DFT results

According to r2SCAN meta-GGA, MgHfSb in P4/nmm has an energy of formation of -0.52 eV per atom.

According to r2SCAN meta-GGA, Nb6AuIn in P4/mmm has a bulk modulus of 165 GPa.

At the r²SCAN + spin-orbit coupling level, CaMgGe in P4/nmm shows a r2SCAN gap with the coupling of 0.30 eV.

At the r²SCAN+rVV10 level, Sn6PTe3Se2 in C2/m shows a states at the Fermi level per eV per atom of its element (Sn 5s) of 0.15, a states at the Fermi level per eV per atom of its element (Sn 5p) of 0.14, a states at the Fermi level per eV per atom of its element (P 3p) of 0.41, a states at the Fermi level per eV per atom of its element (Te 5s) of 0.017, a states at the Fermi level per eV per atom of its element (Te 5p) of 0.28 and a states at the Fermi level per eV per atom of its element (Se 4p) of 0.26.

According to DFT (PBEsol), YZrIn2 in Fm-3m (remark: doubtful: the cell is unstable against strain in DFT) has an elastic constant C11 of 48.94 GPa, an elastic constant C12 of 94.90 GPa and an elastic constant C44 of 43.52 GPa.

At the r²SCAN+rVV10 level, the Ru(0001)–Cu2O(111) (cuprite type) interface shows a spacing of 2.06 Å.

At the r2SCAN meta-GGA level, BaYMn2O6 in P4/mmm (remark: doubtful: it includes the strain energy of another functional's geometry) shows an energy of formation of -2.79 eV per atom.

When HfTiO4 (columbite-type (alpha-PbO2), disordered cations, Pbcn) is measured, the bulk modulus is 147 GPa (ceramic, 300 K, high-pressure x-ray diffraction). At the r2SCAN meta-GGA level, HfTiO4 in Pca21 shows a bulk modulus of 156 GPa.

According to HSE06 hybrid DFT, the P–C complex (P(Si)–C(Si)) in β-Si3N4 has a binding energy (positive if they attract) (C_Si(0) + P_Si(+1) → C_Si–P_Si(+1)) of 0.35 eV, a binding energy (positive if they attract) (C_Si(-1) + P_Si(+1) → C_Si–P_Si(0)) of 1.60 eV, a binding energy (positive if they attract) (C_Si(0) + P_Si(-1) → C_Si–P_Si(-1)) of 1.50 eV and a binding energy (positive if they attract) (C_Si(-2) + P_Si(-1) → C_Si–P_Si(-3)) of 0.86 eV.

At the r2SCAN meta-GGA level, NdNi2In in Pmma shows an interband ε2 (0.5 eV) of 83, an interband ε2 (0.75 eV) of 55, an interband ε2 (1 eV) of 40, an interband ε2 (1.25 eV) of 31, an interband ε2 (1.5 eV) of 22 and an interband ε2 (2 eV) of 18.

According to r2SCAN meta-GGA, the (110) face of CuPdOSe in P4/nmm (terminated by a half layer of Pd, with CuOSe beneath) has a work function of 4.80 eV.

According to r²SCAN with HSE06 band edges, substitutional Ti on the Nb site (Ti(Nb)) in M-fergusonite LuNbO4 has a zero phonon line (electron capture at charge 0) of 4.23 eV, a relaxation energy (electron capture at charge 0) of 1.14 eV, a mean phonon energy (electron capture at charge 0) of 52 meV, a lower bound on the Huang Rhys factor (electron capture at charge 0) of 21.8, a classical barrier to nonradiative capture (electron capture at charge 0) of 2.10 eV and an emission peak if radiative (electron capture at charge 0) of 3.09 eV.

At the r²SCAN+rVV10 level, hexagonal V2AlC(0001) on top of cubic CdF2(111) (remark: this method failed a lab check: work of separation) shows a work of separation of 2.24 J/m².

At the r2SCAN meta-GGA level, hexagonal NbSi2 shows a root mean square Fermi speed of 0.45 ×10⁶ m/s, a coupling weighted logarithmic mean phonon energy of 29 meV, a coupling weighted root mean square phonon energy of 32 meV, a lambda times mean square phonon energy of 370 meV², a phonon energy below which half of lambda lies of 28 meV and a highest phonon energy of 51 meV.

According to HSE06 hybrid DFT, ThAu2P2 in P-3m1 has a calculated least direct gap of 1.06 eV.

Measurements on CaBr2 (Pnnm) find a formation enthalpy of -682.8 kJ/mol. At the r²SCAN+rVV10 level, rutile-type CaBr2 in P42/mnm shows an energy of formation of -2.29 eV per atom.

According to DFT (PBEsol), TeS2 in P4_12_12 (remark: doubtful) has a mean electronic relative permittivity of 18.14 and a long-wavelength refractive index (mean over directions) of 4.259.

According to r2SCAN meta-GGA, TmNiBi in F-43m (for T = 600 K) has a frequency below which heat is carried (50%) of 63 cm-1 and a frequency below which heat is carried (90%) of 116 cm-1.

According to r2SCAN meta-GGA, Nb2CoIr9 in P4/mmm has a quadrupole coupling size (Co) of 51.1 MHz and a highest NQR line (Co) of 10.9 MHz.

According to r2SCAN meta-GGA, Ba2Pd6AgGe in C2/m has a nearest neighbours (Pd–Ge) of 2.44 Å, a nearest neighbours (Pd–Ag) of 2.72 Å and a nearest neighbours (Ba–Pd) of 3.22 Å.

According to r2SCAN meta-GGA, PdSnSe in P2_13 has a sunlight absorbed by an opaque piece of 48 %, a daylight through a 10 nm film of 22 % and a mean interband ε2 from 800 to 2500 nm of 25.

At the r2SCAN meta-GGA level, CaYNi2In4 in Amm2 shows a permittivity at 633 nm (ε1) of -0.38 and a permittivity at 633 nm (ε2) of 20.

According to r2SCAN meta-GGA, SrLaMg2Ru in P4/mmm has a bulk modulus of 42 GPa.

At the HSE06, on the structure from r²SCAN+rVV10, of the electrons alone, at long wavelengths level, BaBi2O4 in C2/m shows a birefringence in HSE06 of 0.194 and a refractive index in HSE06 of 2.114.

According to r²SCAN+U, Ba2FeScO6 in Fm-3m has a net moment of 0.00 μB per atom.

At the r²SCAN+U level, Na2CoO3 in C2/m shows a calculated least direct gap of 1.56 eV.

According to r²SCAN+rVV10 with HSE06 band edges, substitutional Te on the Sb site (Te(Sb)) in ScSbSe3 in P2_1/m (under the most favorable growth conditions for the defect) has a formation energy with Fermi level in mid gap of 0.39 eV.

According to r²SCAN+U+rVV10, CuPtCl4 in C2/c has a sizes of spin moments (with spin-orbit coupling, Cu) of 0.55 μB.

According to PET-MAD-S 1.6 (machine-learned potential), CsRbZn2Bi2 in P4mm has a shear modulus (Hill average) of 8.53 GPa, a Young's modulus (Hill average) of 21.40 GPa, an elastic constant C11 of 35.37 GPa, an elastic constant C12 of 7.42 GPa, an elastic constant C13 of 9.06 GPa and an elastic constant C33 of 16.41 GPa.

At the r2SCAN meta-GGA level, Mn2ZrAl in Fm-3m shows a reflectance (450 nm) of 40 %, a reflectance (550 nm) of 45 %, a reflectance (633 nm) of 58 % and a reflectance (650 nm) of 60 %.

At the HSE06+D3(BJ) level, GdAuSTe in R-3m shows a largest spin moment on one atom of 7.043 μB.

At the HSE06 hybrid DFT level, In3NAs2 in P3m1 ((10-10) biaxial strain, ε = +1%) shows a calculated band gap of 0.00 eV.